Calculated properties

In the lab, CaMoO4 (I41/a) shows a volume of 12.99 Å³/atom (298 K, diffraction). At the r2SCANh level, scheelite-type CaMoO4 (space group I41/a) shows a volume of 12.9 Å³/atom.

At the r²SCAN level, BiRh3Mg2 (space group P-3m1, No. 164) shows an elastic constant (C11) of 232 GPa, an elastic constant (C12) of 96.4 GPa, an elastic constant (C13) of 91.3 GPa, an elastic constant (C33) of 241 GPa, an elastic constant (C44) of 54.1 GPa and an elastic constant (C14) of -16.3 GPa.

According to r2SCAN shifted to the HSE06 gap, MgBaH3F (space group Cmcm, No. 63) has a refractive index at long wavelengths of 1.83, an electronic permittivity of 3.35, a refractive index at 589 nm of 1.88, a birefringence at long wavelengths of 0.023, a birefringence at 589 nm of 0.033 and a Abbe number of 23.

According to r²SCAN, a (001) slab of CuBS2 (space group P21, No. 4) (terminated by CuS over B) has a surface energy of 0.48 J/m2.

At the r2SCAN+rVV10 with HSE06 band edges level, Al_Be in BeHg4Se5 (space group I-4, No. 82) (in the growth limit that most favours this defect) (remark: Its formation energy is below zero at every Fermi level, so either the crystal takes up this defect in bulk, or a competing phase that would limit it isn't listed) shows a formation energy with Fermi level in mid gap of -0.56 eV.

At the HSE06+SOC level, conduction-band electrons in CuAgO2 (space group C2/m, No. 12) shows a highest power factor over relaxation time (300 K) of 26 ×10¹⁰ W/(m K² s), a highest power factor over relaxation time (600 K) of 61 ×10¹⁰ W/(m K² s) and a highest power factor over relaxation time (900 K) of 94 ×10¹⁰ W/(m K² s).

At the r²SCAN level, KO2 (space group Immm, No. 71) shows a magnetisation of 0.23 T.

At the HSE level, FePbTeO6 (space group P-31m) shows a largest spin moment on one atom of 2.040 μB.

At the GGA-PBEsol level, the (100) surface of Na2TlPS4 (space group I-42m) (14.1 Å film) shows a calculated band gap of 2.38 eV.

According to r2SCAN shifted to the HSE06 gap, Ti2ZrCaO7 (space group C2, No. 5) has a refractive index at long wavelengths of 1.95, an electronic permittivity of 3.81, a refractive index at 589 nm of 2.00, a birefringence at long wavelengths of 0.027, a birefringence at 589 nm of 0.032 and a Abbe number of 31.

In the lab, GeO2 (P42/mnm) shows a volume of 9.26 Å³/atom (diffraction) and a bulk modulus of 258 GPa (argutite, isothermal). At the AFQMC on the volume (with the RPA's size correction and r2SCAN's curve) level, rutile GeO2 (space group P42/mnm, No. 136) shows a volume by AFQMC of 9.30 Å³ per atom and a bulk modulus by AFQMC of 253 GPa.

According to r2SCAN+D3(BJ), NbTe2H (space group R3m, No. 160) has a formation energy of -0.55 eV/atom.